Computed values

| crystal | space group | functional | result | experimental value |
|---|---|---|---|---|
| Sr2GeSe4 | Ama2 | HSE06 hybrid DFT | calculated minimum direct band gap 2.70 eV; calculated band-gap energy (incl. SOC) 2.63 eV | band gap = 2.0 eV (optical) |
| Na2(NH3)3BC3N3 | Cmc21 | r²SCAN+rVV10 | calculated minimum direct band gap 2.57 eV | - |